First-principles data

Task: estimate the r2SCAN+rVV10 result for AcSb (Fm-3m).
Answer: V/N 38.8 Å3/atom

Task: estimate the DFT-r2SCAN result for Ag$_{2}$AlGe$_{3}$Sn$_{3}$ (Pmma, No. 51).
Answer: V/N 24.8 Å3/atom

Q: What does DFT-PBEsol give for Lu$_{2}$NbO$_{8}$V (C2, No. 5)?
A: The V/N is 11.5 Å3/atom.

Task: estimate the DFT-r2SCAN result for IrMoNbPt (Pmmm, No. 47).
Answer: V/N 15.4 Å3/atom

Q: What does DFT-r2SCAN give for TiCo2Ga (Fm-3m)?
A: The V/N is 12.2 Å3/atom.
In experiments on TiCo2Ga (Fm-3m), the volume is 12.50 Å³/atom (diffraction).

Q: What does PET-OMAD-S (machine-learned potential) give for Sc4Ru2PdGa (R-3m)?
A: The V/N is 16.7 Å3/atom.

Task: estimate the DFT-r2SCAN result for a statistically disordered mixed crystal of SrNb$_{0.25}$Ge$_{0.75}$O$_{3}$ (Pm$\bar{3}$m, No. 221).
Answer: V/N 12.0 Å3/atom

Task: estimate the MACE-MPA-0 (machine-learned potential) result for Co3RuPtNi3 (Fmmm).
Answer: V/N 12.1 Å3/atom

Task: estimate the DFT-r2SCAN result for TlCu2InCl6 (R-3) (-0.75% uniaxial strain along [11-20]).
Answer: V/N 27.6 Å3/atom

Task: estimate the DFT (LDA) result for 4H-Cu (P63/mmc).
Answer: V/N 10.9 Å3/atom
Experiment gives Cu (Fm-3m) a volume of 11.81 Å³/atom (diffraction).

Q: What does DFT-r2SCAN give for B$_{2}$CaO$_{6}$Y (R$\bar{3}$, No. 148)?
A: The V/N is 12.3 Å3/atom.

Q: What does EAM (force field) give for Mo2Ag3Co3 (Amm2) (+1.5% uniaxial strain along [010])?
A: The V/N is 15.0 Å3/atom.

Task: estimate the DFT (LDA) result for CuIr$_{5}$ (P4/mmm, No. 123).
Answer: V/N 13.4 Å3/atom

Q: What does PET-MAD-S 1.6 (machine-learned potential) give for Al$_{2}$As$_{3}$In$_{4}$N$_{3}$ (P3m1, No. 156) (at 3 GPa)?
A: The V/N is 19.0 Å3/atom.

Q: What does r2SCAN+rVV10 give for AuFeSe$_{3}$Zn (P222, No. 16)?
A: The V/N is 22.8 Å3/atom.

Task: estimate the DFT-r2SCAN result for α-AlF$_{6}$Na$_{3}$.
Answer: V/N 11.6 Å3/atom
In the lab, it shows a volume of 11.75 Å³/atom (diffraction).

Task: estimate the vdW-DF3-opt1 result for GeSi$_{7}$W$_{4}$ (Imm2, No. 44).
Answer: V/N 13.8 Å3/atom

Q: What does DFT-r2SCAN give for Ga$_{5}$MnRu$_{6}$ (Cmmm, No. 65)?
A: The V/N is 13.4 Å3/atom.

Task: estimate the SevenNet-l3i5 (machine-learned potential) result for tausonite (O$_{3}$SrTi).
Answer: V/N 12.3 Å3/atom
Experiment gives it a volume of 11.91 Å³/atom (diffraction).

Q: What does r2SCAN+rVV10 give for Ag1 K1 Mn1 Te2 (P4/nmm, tetragonal)?
A: The V/N is 29.6 Å3/atom.

Task: estimate the DFT-PBEsol result for Al$_{2}$CLa$_{2}$Mn$_{2}$ (C2/m, No. 12) (spins ferromagnetic).
Answer: V/N 18.9 Å3/atom

Q: What does r2SCAN+rVV10 give for Ga$_{2}$Os (I4/mmm, No. 139)?
A: The V/N is 13.9 Å3/atom.

Q: What does DFT-r2SCAN give for Nb4Ta3Mo2 (P-3m1)?
A: The V/N is 17.4 Å3/atom.

Q: What does r2SCAN+rVV10 give for AcK$_{3}$Np$_{2}$S$_{6}$ (C2/m, No. 12)?
A: The V/N is 28.2 Å3/atom.

Task: estimate the r2SCAN+rVV10 result for Cl$_{8}$KPu$_{2}$Tl (P2/m, No. 10).
Answer: V/N 27.9 Å3/atom

Q: What does r2SCAN+rVV10 give for C$_{8}$O$_{15}$S (P2$_{1}$, No. 4)?
A: The V/N is 14.7 Å3/atom.

Task: estimate the optB88-vdW result for As1 Br2 Ca3 Cl1 (P4/mmm, tetragonal).
Answer: V/N 28.8 Å3/atom

Task: estimate the SevenNet-0 (machine-learned potential) result for CdP$_{2}$Sn (P$\bar{4}$m2, No. 115).
Answer: V/N 26.3 Å3/atom

Task: estimate the DFT-r2SCAN result for Al$_{2}$Er$_{3}$Ni$_{6}$ (Im$\bar{3}$m, No. 229).
Answer: V/N 15.5 Å3/atom

Task: estimate the DFT-PBEsol result for As$_{2}$BaMn$_{2}$ (I4/mmm, No. 139).
Answer: V/N 20.9 Å3/atom

Q: What does r2SCAN+rVV10 give for Br$_{3}$Cl$_{3}$NbRb (R3m, No. 160)?
A: The V/N is 33.0 Å3/atom.

Q: What does DFT-HSE06 give for InMgPdSc (F$\bar{4}$3m, No. 216)?
A: The V/N is 19.3 Å3/atom.